- Rb3IrH6 in Fm-3m: r2SCAN electrons per atom (filled shells, Rb 4p) 6.0, band centre from the valence band top (filled shells, Rb 4p) -10.78 eV, electrons per atom (filled shells, Ir 5d) 8.2, band centre from the valence band top (filled shells, Ir 5d) -0.93 eV, electrons per atom (filled shells, H 1s) 1.3, band centre from the valence band top (filled shells, H 1s) -2.30 eV
- LuCs2F5 in #63: r2SCAN energy of formation -3.7 eV per atom
- AgZnF4 in P21/c: r2SCAN net moment 0.0 μB per atom
- Zn2ScGe in #123: r2SCAN interband ε2 (3 eV) 13, interband ε2 (5 eV) 9.8
- PdCuAl3 in P3m1: r2SCAN resistivity times mean free path along worst axis 19.1 ×10⁻¹⁶ Ω m²
- zinc-blende CuCl in #216: r2SCAN bulk over shear modulus 6.14, longitudinal sound speed 4.02 km/s, transverse sound speed 1.47 km/s, mean sound speed 1.67 km/s, Debye temperature 186 K, minimum lattice thermal conductivity 0.54 W/(m K) [measured: longitudinal speed of sound 3.512 km/s (zincblende, Hill average from single-crystal stiffnesses, ultrasonic pulse), transverse speed of sound 1.456 km/s (zincblende, Hill average from single-crystal stiffnesses, ultrasonic pulse), Debye temperature 179 K]
- InBa3Sb3 in #62: r2SCAN+rVV10 mean Bader charge (Ba) 1.30 e, mean Bader charge (In) 0.31 e, mean Bader charge (Sb) -1.40 e
- PdIrY2Si4 in #38: r2SCAN states at the Fermi level per eV per atom of its element (Y 4d) 0.45, states at the Fermi level per eV per atom of its element (Ir 5d) 0.29, states at the Fermi level per eV per atom of its element (Pd 4d) 0.15, states at the Fermi level per eV per atom of its element (Si 3p) 0.21
- Ga2TeSe2 in #109, neutral vacant gallium site, at the Ga-rich extreme: r2SCAN+rVV10 unrelaxed formation energy 4.26 eV, change of net moment 1 μB
- Sr2MgAu in P4/mmm, (110) surface, 10.8 Å film: HSE06 calculated band gap 0.0 eV
- AlCaNaCl6 in #149: r2SCAN+rVV10 hole mass (in the ab plane) 32 m_e, hole mass (along c) 1.6 m_e
- Al3Ga5Se7S in #156, external pressure of 1.5 GPa: r2SCAN+D3(BJ) hole mass (harmonic mean over directions) 0.483 m_e
- SnNb4C2P in #187: PBEsol lowest optical phonon at the zone centre (negative if imaginary) 86.64 cm⁻¹, resistivity from phonons at 300 K (in the basal plane) 16.34 μΩ cm, resistivity from phonons at 300 K (along c) 43.68 μΩ cm, electron-phonon coupling constant λ 0.435, electrons' mean free path at 300 K 6.412 nm
- CaBaGe in #62: HSE06 + spin-orbit coupling undoped Seebeck coefficient with scattering by density of states (600 K) -566 μV/K, undoped Seebeck coefficient with scattering by density of states (900 K) -376 μV/K
- Bi2Si3O9 in #176: r2SCAN shifted to the HSE06 gap refractive index at 589 nm (across c) 1.87, refractive index at 589 nm (along c) 1.83
- CoTl3Rb3Br8 in #166: r2SCAN+U+rVV10 electron density of states mass 6.0 m_e, effective density of conduction states at 300 K 3.7e+20 per cm³, distance to the next conduction band of its spin 0.31 eV, distance to the conduction bottom of the other spin 1.05 eV, hole mass 1.8 m_e, hole density of states mass 2.5 m_e
- Ir2RuCr in #123: r2SCAN field gradient Vzz (Cr) -0.11 ×10²¹ V/m², field gradient's asymmetry (Cr) 0.00, quadrupole coupling size (Cr) 0.411 MHz, highest NQR line (Cr) 0.206 MHz, field gradient Vzz (Ru) -1.82 ×10²¹ V/m², field gradient's asymmetry (Ru) 0.00
- Ca7Si3N2 in #10: r2SCAN reflectance (450 nm) 34 %, reflectance (550 nm) 35 %, reflectance (633 nm) 31 %, reflectance (650 nm) 30 %
- NH4HF2 in #53: r2SCAN+rVV10 volume 7 Å³ per atom [measured: volume 7.87 Å³/atom (diffraction)]
- Zr3Cu4Si2/AlN(0001) Schottky junction: r2SCAN with HSE06 band edges (remark: this method failed its lab check) electron barrier 2.24 eV, hole barrier 3.36 eV
- Ni2HfB2 in #139: r2SCAN interband ε2 (0.5 eV) 61, interband ε2 (0.75 eV) 59, interband ε2 (1 eV) 51, interband ε2 (1.25 eV) 34, interband ε2 (1.5 eV) 22, interband ε2 (2 eV) 17
- C10H12Nd2O14 in P-1: r2SCAN+rVV10 mean Bader basin volume (Nd) 15.8 Å³, mean Bader basin volume (H) 4.4 Å³, mean Bader basin volume (C) 6.4 Å³, mean Bader basin volume (O) 15.6 Å³
- silicon strontium aluminum oxide glass (Si0.49Sr0.42Al0.09O1.535): r2SCAN (remark: a learned potential made the glass) formation energy -3.140 eV/atom
- AlAu4Mg2Ca in #166: r2SCAN permittivity at 633 nm (ε1) -13, permittivity at 633 nm (ε2) 17